Formula	Symmetry	Case	Functional	Remark	Result	experiment
intermetallic SnBi₃	R-3m	-	r²SCAN+rVV10	-	orbital-resolved DOS at EF for Sn 5s (eV⁻¹ per Sn atom) 0.12; orbital-resolved DOS at EF for Sn 5p (eV⁻¹ per Sn atom) 0.45; orbital-resolved DOS at EF for Bi 6s (eV⁻¹ per Bi atom) 0.030; orbital-resolved DOS at EF for Bi 6p (eV⁻¹ per Bi atom) 0.26	-
SD-Li₂PO₂N	-	-	r2SCAN meta-GGA	signs depend on the cell's orientation	electronic contribution to the electro-optic coefficient r23 0.34 pm/V; electronic contribution to the electro-optic coefficient r42 0.31 pm/V; electronic contribution to the electro-optic coefficient r13 0.19 pm/V; electronic contribution to the electro-optic coefficient r51 0.17 pm/V	-
BiSF	Pnma	CB electrons	r²SCAN + spin-orbit coupling	-	Seebeck coefficient at 600 K and a carrier concentration of 1e+18 cm⁻³ -646 μV K⁻¹; Seebeck coefficient at 600 K and a carrier concentration of 1e+19 cm⁻³ -448 μV K⁻¹; Seebeck coefficient at 600 K and a carrier concentration of 1e+20 cm⁻³ -253 μV K⁻¹; Seebeck coefficient at 600 K and a carrier concentration of 1e+21 cm⁻³ -82 μV K⁻¹	-
Nb2HgZn2Al2Si2	I4/mmm	-	r2SCAN meta-GGA	-	enthalpy of formation -0.1 eV per atom	-
luzonite-type Ga₃InN₄	-	vacancy on the In sublattice, in equilibrium with the phases into which the crystal would decompose	r²SCAN with HSE06 band edges	-	midgap formation energy 5.80 eV	-
KNH2	P21/m	-	r²SCAN+rVV10	-	absolute value of eQV_zz/h at the nitrogen nucleus 3.82 MHz; highest zero-field quadrupole resonance frequency of the N nuclei 3.59 MHz; Vzz(H) 3.78 ×10²¹ V/m²; asymmetry parameter of the electric field gradient at H 0.13; absolute value of eQV_zz/h at the hydrogen nucleus 0.261 MHz; highest zero-field quadrupole resonance frequency of the H nuclei 0.204 MHz	-
Bi₂NiTiO₆ (bismuth nickel titanium oxide)	R3	-	r²SCAN+U	-	Vzz(Ni) 0.093 ×10²¹ V/m²; asymmetry parameter of the electric field gradient at Ni 0.00; absolute value of eQV_zz/h at the nickel nucleus 0.366 MHz; highest zero-field quadrupole resonance frequency of the Ni nuclei 0.183 MHz; Vzz(Ti) 2.26 ×10²¹ V/m²; asymmetry parameter of the electric field gradient at Ti 0.00	-
intermetallic Pt₄HgCu₅	P4/mmm	-	PET-OMat-S (machine-learned potential)	-	mean atomic volume 14 Å³ per atom	-
BaNaSbS₃	P2₁/c	CB electrons	HSE06 + spin-orbit coupling	-	Seebeck coefficient at 600 K and a carrier concentration of 1e+18 cm⁻³ -626 μV K⁻¹; Seebeck coefficient at 600 K and a carrier concentration of 1e+19 cm⁻³ -428 μV K⁻¹; Seebeck coefficient at 600 K and a carrier concentration of 1e+20 cm⁻³ -234 μV K⁻¹; Seebeck coefficient at 600 K and a carrier concentration of 1e+21 cm⁻³ -71 μV K⁻¹	-
CrPSeS₃	C2/m	-	r²SCAN+rVV10	-	energy above the convex hull 3 meV per atom; atomization energy per atom 3.78 eV per atom; density ρ 3.42 g/cc	-
Ti2Ta2N3	R-3m	-	the RPA on the bulk modulus (on r²SCAN's orbitals)	-	RPA bulk modulus 287 GPa	-
Rb₄KAg₃F₁₂ (rubidium potassium silver fluoride)	I4/mmm	-	r2SCAN meta-GGA	-	energy above the convex hull 9 meV per atom; atomization energy per atom 3.35 eV per atom; density ρ 4.40 g/cc	-
Nb₃HfSi₂C₆	P3m1	-	SOGGA11	-	enthalpy of formation -0.2 eV per atom	-
intermetallic CaPt₄Bi	F-43m	-	r2SCAN meta-GGA	-	Vzz(Ca) 0.00 ×10²¹ V/m²; Vzz(Bi) 0.00 ×10²¹ V/m²	-
BaSn₂Te₃ (barium tin telluride)	P-3m1	-	r²SCAN+rVV10	-	bulk elastic modulus 41 GPa	-
In₂Rh₂O₇ (indium rhodium oxide)	Fd-3m	-	r2SCAN meta-GGA	-	real part of the dielectric function at 633 nm 6.6; dielectric loss factor ε″ at 633 nm wavelength 1.3	-
(NH4)2SO3·H2O	P21/c	-	r²SCAN+rVV10	-	Vzz(S) -20.4 ×10²¹ V/m²; asymmetry parameter of the electric field gradient at S 0.01; absolute value of eQV_zz/h at the sulfur nucleus 34.2 MHz; highest zero-field quadrupole resonance frequency of the S nuclei 17.1 MHz	-
V₂U₂CuCsO₁₂	Pc	-	r2SCAN meta-GGA	-	theoretical bandgap 0.7 eV	-
LaSn₂S₄ (lanthanum tin sulfide)	Cmcm	-	r²SCAN+rVV10	-	lanthanum 5d occupation number per atom 1.7; lanthanum 4f occupation number per atom 0.2; occupied La 4f band center relative to the Fermi level -2.35 eV; tin 5s occupation number per atom 1.7; occupied Sn 5s band center relative to the Fermi level -5.94 eV; tin 5p occupation number per atom 1.7	-
YPd2Ge	Pnma	-	r2SCAN meta-GGA	-	enthalpy of formation -0.9 eV per atom	-
Hf₃CSe₃	P2₁/m	-	r2SCAN meta-GGA	-	ρλ figure of merit along the worst transport axis 363 ×10⁻¹⁶ Ω m²	-
intermetallic SrAu₁₁Sn	C2/m	-	r2SCAN meta-GGA	-	average QTAIM charge of Sr 1.52 e; average QTAIM charge of Au -0.22 e; average QTAIM charge of Sn 0.87 e	-
Ca₃BiAs (calcium bismuth arsenide)	Pmmn	-	HSE06 + spin-orbit coupling	-	intrinsic Seebeck coefficient at 600 K with DOS scattering -234 μV K⁻¹; intrinsic Seebeck coefficient at 900 K with DOS scattering -120 μV K⁻¹	-
MgBr₂(0001) (P-3m1) on GaP(111)B (F-43m)	-	-	r²SCAN+rVV10	-	W_sep 0.226 J m⁻²; shortest distance across the interface 2.74 Å; interface dipole barrier -0.895 eV	-
intermetallic V₄MoAl	P4/mmm	-	r2SCAN meta-GGA	-	minimum V–V interatomic distance 2.59 Å; shortest V–Mo distance 2.65 Å; shortest V–Al distance 2.70 Å	-
scheelite-type MoSrO₄	I4₁/a	-	r2SCAN meta-GGA	-	unit-cell parameter a 5.411 Å; c-axis lattice parameter 11.98 Å; density ρ 4.686 g/cc; mean NN distance 1.909 Å; smallest first-neighbour distance of molybdenum 1.774 Å; longest Mo–neighbour distance in the first coordination sphere 1.774 Å	a = 5.4 Å (powder XRD), density 4.701 g/cm³ (tetragonal, 298 K)
HfZrO4	Pc	Ga on Hf's site next to Ti on Hf's site, an ordered alloy	r2SCAN meta-GGA	some electrons of Ga_Hf–Ti_Hf(-4) may be the host's own; the host may rearrange around Ga_Hf–Ti_Hf(-4)	association energy (isolated defects minus complex) for (Ga(Hf)–Ti(Hf))[4−] formed from Ga(Hf)[2−] + Ti(Hf)[2−] -0.34 eV	-
intermetallic Ba₂Pd₅Au₅	Pmmm	-	r2SCAN meta-GGA	-	mean atomic volume 21 Å³ per atom	-
SiSbSe₃	R-3	-	PET-OMat-S+D3(BJ) (machine-learned potential)	-	mean atomic volume 26 Å³ per atom	-
NiO (nickel oxide)	P4₂/mmc	-	DFT (PBEsol)	-	softest optical mode frequency at q = 0 (negative if unstable) 215.8 cm-1	-
intermetallic FeCo₅Ga₂	I4/mmm	-	r2SCAN meta-GGA	-	enthalpy of formation -0.1 eV per atom	-
amorphous Zr₀.₇Ti₀.₃O₁.₂₂N₀.₅₂ deposited on 1L WSe₂	-	-	r2SCAN meta-GGA	a learned potential made the glass; this method failed its lab check	gate insulator density ρ_ins 4.945 g/cc; electronic dielectric constant of the gate insulator 5.750	-